First-principles data

formula & symmetry & case & method & remark & result & observed \\
\hline
MgPtGe & Pnma & - & r2SCAN, for the best-conducting or the mean polarisation & above a zero of ε1 at 3.18 eV that is too damped to count & E$_{pl}$ of the lowest plasmon mode (best-conducting or average polarization) 15.84 eV & - \\
orthorhombic SnO & Pmn2$_1$ & 2D slab, 2 layers & r2SCAN+rVV10 & - & energy of cleavage 0.38 J m⁻² & - \\
cubic FeAg$_3$ & Pm$\bar{3}$m & - & DFT-PBE & not the ground state & density of electronic states g(E) within roughly 0.4 eV on either side of the Fermi level 1.153 states/eV per atom; spin polarisation in the vicinity of the Fermi level -76.57 %; largest on-site spin moment 2.909 μB & - \\
LuAu2In & Fm-3m & - & DFT-PBEsol & - & Allen–Dynes logarithmic average frequency 6.3 meV; intrinsic London penetration depth 38 nm; coherence length ξ of the defect-free superconductor 672 nm; Fermi-surface variation of the superconducting energy gap Δ 40 %; λ⟨ω²⟩ 44 meV² & - \\
cubic OsAl$_{12}$ & Im$\bar{3}$ & (110) facet, another cut & DFT (r2SCAN) & - & E$_{surf}$ 1.30 J m⁻² & - \\
tetragonal NdRuSi$_3$ & I4mm & - & PBEsol, quasi-harmonic to first order & - & average linear thermal expansion coefficient from 300 to 1000 K calculated with PBEsol 9.5 ×10⁻⁶ K⁻¹; PBEsol coefficient of linear thermal expansion (CLTE) at 300 K, averaged over the three axes 8.8 ×10⁻⁶ K⁻¹; average Grüneisen parameter at 300 K (PBEsol) 1.56; α$_V$ B$_T$ (300 K, PBEsol) 3.36 MPa/K & - \\
tetragonal MgF$_2$ & - & -2% uniaxial strain along [001] & PET-MAD-S 1.6 (machine-learned potential) & - & lattice thermal conductivity (κ$_{xx}$ + κ$_{yy}$ + κ$_{zz}$)/3 at 300 K 24.21 W/(m K); 300 K lattice thermal conductivity (LTC) transverse to the c axis 19.49 W/(m K); c-axis phonon thermal conductivity κ$_{ph}$ at T = 300 K 33.64 W/(m K); directionally averaged lattice thermal conductivity at 300 K without isotope scattering 24.60 W/(m K) & unstrained MgF2 (P42/mnm): thermal conductivity = 15 W/(m K) (293 K), thermal conductivity = 21 W/(m K) (single crystal, in the basal plane), thermal conductivity = 0.21 W/(cm K), or 21 W/(m K) (single crystal, along c, at 273 or 293 K) \\
fluorite-type AuGa$_2$ & - & at 2.5 GPa & PBE+D3 & - & V/N 18.5 Å³ per atom & AuGa2 (Fm-3m) at ambient pressure: volume = 18.57 Å³/atom (diffraction) \\
tetragonal Er$_4$Mg$_3$Mo & I4/mmm & - & DFT (r2SCAN) & - & D$_{calc}$ 6.99 g cm⁻³; electronic density of states at the Fermi level N(E$_F$) 0.951 per eV per atom & - \\
rhombohedral BaAl$_2$Ge$_2$O$_8$ & R$\bar{3}$ & - & DFT (r2SCAN) & - & formation energy from the elements -2.67 eV/atom & - \\
tetragonal Na$_3$Ta$_6$W$_8$H$_{15}$ & I4/mmm & - & DFT (r2SCAN) & - & D$_{calc}$ 12.42 g cm⁻³; cohesive energy 4.79 eV/atom; electronic density of states at the Fermi level N(E$_F$) 0.226 per eV per atom & - \\
orthorhombic Ba$_2$ZrSeS$_3$ & Immm & - & r2SCAN, of the electrons alone, at long wavelengths & - & birefringence Δn 0.202; index of refraction (n) 2.592 & - \\
A-site-ordered perovskite NaCu$_3$V$_4$O$_{12}$ & - & - & PBEsol+DMFT at 600 K, paramagnetic & - & mass enhancement m*/m from DFT+DMFT 2.9; DMFT electronic specific heat coefficient per formula unit 89.1 mJ/(mol K²); maximum instantaneous local moment along a single axis (DMFT) 1.54 μB; maximum persistent local magnetic moment along one axis in the paramagnetic state (DMFT) 0.6 μB; DMFT spectral gap in the paramagnetic state 0.0 eV & - \\
orthorhombic K$_2$PtTe$_2$ & Immm & - & DFT (r2SCAN) & - & r2SCAN high-frequency relative permittivity 6.46 & - \\
TaWMoS6 & Cm & sheet, 2 layers & PBE+D3(BJ) & - & energy of cleavage 0.62 J m⁻² & - \\
InSb-I & - & - & HSE06, on the structure from r2SCAN+rVV10, of the electrons alone, at long wavelengths & - & HSE06 birefringence 0.000; n (HSE06) 3.750 & refractive index = 3.96 (below the gap) \\